| Compound | Space group | System | Method | Result | experiment |
|---|---|---|---|---|---|
| GeO2 | P6322 | - | r²SCAN | density of states effective mass for electrons 0.46 m0; electron effective density of states (Nc) at 300 K 7.9e+18 cm^-3; CB1–CB2 separation 1.60 eV; hole effective mass mp* 3.6 m0; density of states effective mass of holes 5.5 m0; NV (300 K) 3.2e+20 cm^-3 | - |
| RbKH2Cl4 | I422 | - | PBEsol | static dielectric constant ε0 8.0 | - |
| LaF3(0001) surface | P63/mmc | outermost layer F, subsurface LaF, from the bulk band edges | HSE06 | surface ionisation energy 9.91 eV | LaF3 (P-3c1): surface ionisation energy = 11.7 eV (film, ultraviolet photoemission threshold) |
| ThIn2BaBr8 | Pmmm | - | r2SCAN+rVV10 | average Bader charge of Ba 1.58 e; average Bader charge of In 0.77 e; average Bader charge of Th 2.47 e; average Bader charge of Br -0.70 e | - |